Simulation summary

Measurements on NaErO2 (R-3m) find a volume of 13.72 Å³/atom (diffraction). When NaErO2 (space group R-3m) is calculated with r²SCAN, the volume is 13.4 Å³/atom.
We ran HSE06 on Rb2AuCl (space group Cmcm, orthorhombic) (-2.4% uniaxial strain parallel to [010]) and found that its volume is 37.5 Å³/atom.
When C15H14O2 (space group P-1, triclinic) is calculated with r²SCAN+rVV10, the volume is 9.0 Å³/atom.
Measurements on NaNbO3 (Pbcm) find a volume of 11.89 Å³/atom (diffraction). We ran LDA on antiferroelectric orthorhombic NaNbO3 (space group Pbcm, orthorhombic) and found that its volume is 11.4 Å³/atom.